Computed values

At the r2SCAN+rVV10 level, LaAl₃Br₁₂ in P3₁21, trigonal shows a bulk modulus B0 of 10 GPa.
According to r2SCAN+rVV10, Rb2CdGeI6 in R-3 has a germanium 4p occupation number per atom of 1.9, an iodine 5p occupation number per atom of 5.5 and an I 5p-band center vs. VBM (occupied states) of -1.68 eV.
According to rev-vdW-DF2, AlPSiS in P3m1 has a bulk modulus B0 of 37 GPa.
According to GGA-PBEsol, HfTiO4 in P2/c has a lowest ω_opt(Γ) (< 0 if imaginary) of 105.8 1/cm, an isotropic average of the lattice thermal conductivity tensor at room temperature of 6.668 W m-1 K-1 and an average lattice thermal conductivity of the isotopically pure crystal at room temperature of 6.682 W m-1 K-1.
According to r²SCAN, Mn₃FeAl₄ in P4/mmm, tetragonal has a Δa/a (%) per 1% ΔV/V of 0.25 and a percent change in lattice parameter c per 1% change in volume of 0.50.
At the r²SCAN level, Zr₃Pd₂PtAl₃ in P-62m, hexagonal shows a bare Drude plasma energy of 2.94 eV, a minimum principal-axis bare plasma energy ħω_p,min of 1.00 eV, an energy of the lowest plasmon mode of 16.03 eV, an αs (opaque sample) of 43 %, a visible light transmission (VLT) through a 10 nm film of 20 % and a spectral width of the indefinite-permittivity range of 0.32 eV.
At the r2SCAN+rVV10 level, Hf₃NbS₈ in R-3m, rhombohedral shows a work function of the layer of 5.53 eV, a M_tot (monolayer) of 1 μB per formula unit, a monolayer thickness between outermost atomic centers of 2.92 Å, a strain ε of the layer when freed from the bulk of 0.0 %, a bulk layer spacing d of 5.99 Å and a min. interlayer contact length of 3.68 Å.
According to MACE-MPA-0 (machine-learned potential), CaAg2 in Imma has a mean atomic volume of 24.0 Å³ per atom. In the lab, CaAg2 (Imma) shows a volume of 23.05 Å³/atom (diffraction).
According to r2SCAN+U and HSE06, Mg₂InWO₆ in P1, triclinic has a static dielectric constant of 15.0.
At the HSE level, diffusion of O-site C via O vacancies in β-Ga₂O₃ (q = 0) shows a ΔEm ([0 1 0] direction) of 2.70 eV and a highest transition-state energy among solute hops of 2.19 eV.
At the r²SCAN level, BeAlSiO₄(OH) in P2₁/c, monoclinic (remark: without LO-TO splitting) shows a highest optical phonon frequency at Γ of 3735 1/cm.
At the r²SCAN level, MgNbIr₂ in P4/mmm, tetragonal shows a nearest-neighbour bond length d(Nb–Ir) of 2.72 Å and a nearest-neighbour bond length d(Mg–Ir) of 2.75 Å.
At the r²SCAN level, SrIrGa in C2/m shows a reflectance dip wavelength of 650 nm and a reflectance at the dip minimum of 43 %.
At the HSE level, zinc-blende CoO shows a largest absolute integrated magnetization in any Co atomic sphere of 2.46 μ_B. In experiments on CoO (rock salt, Fm-3m), the ordered moment is 3.8 μB (for Co).
According to r2SCAN+rVV10, InCmSe2 in R-3m has an energy above hull (E_hull) of 69 meV/atom, a cohesive energy of the solid of 4.44 eV/atom, a ρ of 7.41 g cm⁻³, a M_tot of 0.00 μB per formula unit and a formation energy E_f calculated with spin–orbit coupling (SOC) of -1.371 eV/atom.
At the MACE-MPA-0 (machine-learned potential) level, L12 TaIr₃ shows a formation energy of -0.68 eV/atom.